First-principles data

magnesium zirconium nitride Mg4ZrN4 (P-1), Zr-site vacancy by hybrid DFT (HSE06) (remark: further charges may be stable) → (0/3-) transition level above the valence band 2.10 eV, (0/3-) transition level below the conduction band 0.31 eV, (3-/4-) transition level above the valence band 2.28 eV, (3-/4-) transition level below the conduction band 0.13 eV
Pr9Ga4 (I4/m) by DFT (r2SCAN) → elastic stiffness C16 -1.3 GPa
CaB2O4-I, at 300 K by DFT (r2SCAN) → cubic anharmonic force as a percentage of the harmonic force at classical thermal displacements 13
yttrium copper fluoride YCuF4 (I4_1/a) by DFT (r2SCAN) → enthalpy of formation -3.30 eV per atom
AcRh2Al5 (Immm) by DFT (r2SCAN) → unscreened Drude plasma frequency ħω_p 4.81 eV, unscreened plasma energy (minimum over polarisation directions) 3.58 eV, lowest plasmon energy ħω_pl 14.52 eV, plasmonic figure of merit −ε′/ε″ at 633 nm 0.31, opaque-surface solar absorptance α_sol 39 %, luminous transmittance T_lum for a 10 nm thin film 32 %
Cu2ZnSiSe2S2 (Fmm2), at 300 K by DFT (r2SCAN) → 50% thermal conductivity accumulation frequency at 100 nm grain size 50 cm-1, 90% thermal conductivity accumulation frequency at 100 nm grain size 94 cm-1
Cu2GaAlSe2S2 (C2), Se-site vacancy by r2SCAN with HSE06 band edges → 0–0 transition energy for hole capture starting from charge state -1 1.49 eV, Franck–Condon shift for hole capture at charge -1 0.32 eV, average vibrational quantum for hole capture by a center of charge -1 20 meV, classical energy barrier for hole capture by multiphonon emission at charge -1 1.10 eV, luminescence peak if a centre of charge -1 captures a hole radiatively 1.18 eV, emission linewidth at room temperature for hole capture by the -1 charge state 0.31 eV
KMg4SbBi2 (P4/mmm) by PET-OMAD-S (machine-learned potential) → lowest q = 0 optical phonon frequency ν_opt (minus sign if imaginary) 43.64 cm-1
PtCoO2(11-20)/TiN(100) by r2SCAN+rVV10 → work of separation per unit area 2.35 J/m2, shortest interatomic distance across the interface 1.91 Å, contact potential difference Φ(PtCoO2) − Φ(TiN) 2.07 eV
AgCu2TaS4 (I-42m) by DFT (r2SCAN) → tantalum electric field gradient (V_zz) -12.3 ×10²¹ V/m², EFG asymmetry parameter η at the Ta site 0.00, magnitude of e²qQ/h at the Ta site 942 MHz, maximum tantalum nuclear quadrupole resonance (NQR) frequency 202 MHz, sulfur electric field gradient (V_zz) -1.49 ×10²¹ V/m², EFG asymmetry parameter η at the S site 0.57
CoSn2I6 (C2/m), on the lattice of CoPb2I6 by rVV10 → magnetization M 0.33 μB/atom
C11H11NOS2 (P-1) by r2SCAN+rVV10 → E_above_hull 180 meV per atom, atomization energy per atom 4.87 eV per atom, calculated density 1.51 g/cm^3
NiAuIn4 intermetallic (P4/mmm) by DFT (r2SCAN) → lattice parameter along the a axis 4.450 Å, c-axis lattice parameter 6.504 Å, calculated density 9.217 g/cm^3, mean nearest-neighbour distance 2.708 Å
magnesium gallium aluminum telluride MgGaAlTe4 (I-4), electrons in the conduction band by r2SCAN + spin-orbit coupling → Seebeck coefficient α for a doping density of 1e+18/cm³ at room temperature -366 μV/K, Seebeck coefficient α for a doping density of 1e+19/cm³ at room temperature -180 μV/K, Seebeck coefficient α for a doping density of 1e+20/cm³ at room temperature -55 μV/K
CaRuZn (Imma) by DFT (r2SCAN) → mean atomic volume 18.0 A^3/atom
Cu2SiS3 (Cmc2_1) by hybrid DFT (HSE06) → calculated minimum direct energy gap 2.63 eV [measured: Cu2SiS3 (Cc): band gap 2.56 eV (powder)]